formula, symmetry, system, method, result, expt.
Cu2HgSnTe4, I-42m, at 300 K, r²SCAN+rVV10, lattice thermal conductivity (a) 2.8 W/(m K); lattice thermal conductivity (b) 2.8 W/(m K); lattice thermal conductivity (c) 1.9 W/(m K), "thermal conductivity 1.1 W/(m K) (295 K, less the electrons' part, lattice part)"
BCoO3, R-3c, aluminum on the boron site, r²SCAN with HSE06 band edges, zero phonon line (electron capture at charge +1) 1.91 eV; relaxation energy (electron capture at charge +1) 0.09 eV; emission peak if radiative (electron capture at charge +1) 1.83 eV; emission width at 300 K (electron capture at charge +1) 0.16 eV, -
Cu2GeTe4Zn, I-42m, -, HSE06 with spin–orbit coupling, undoped Seebeck coefficient with scattering by density of states (300 K) -201 μV/K; undoped Seebeck coefficient with scattering by density of states (600 K) -140 μV/K; undoped Seebeck coefficient with scattering by density of states (900 K) -103 μV/K, -
Ba2Pd6ZnAs, C2/m, -, r2SCAN meta-GGA, bulk modulus 76 GPa, -